Computed values

| crystal | space group | case | functional | calculated E_g [eV] | measured |
|---|---|---|---|---|---|
| Bi₂BeO₄ | #70 | - | B3LYP | 3.07 | - |
| Na₃H₂At | #139 | +2% biaxial strain in the (001) plane, other dimensions held | MS-PBEl | 3.77 | - |
| Hf4FeSi | P4/mcc | (101) surface, 8.2 Å film | GGA-PBEsol | 0.00 | - |
| Cs₄AuBrF₂ | #139 | - | r²SCAN+rVV10 | 3.31 | - |
| SrZn₂P₂ | #164 | - | HSE | 1.47 | band gap = 1.7 eV (powder, diffuse reflectance) |
| PdTiSe₂ | #12 | - | HSE | 1.12 | - |
| Y₂HfP₃ | #139 | (100)-oriented surface, 11.6 Å film | GGA-PBEsol | 0.00 | - |
| TiNb₂Al₉ | #164 | - | HSE | 0.00 | - |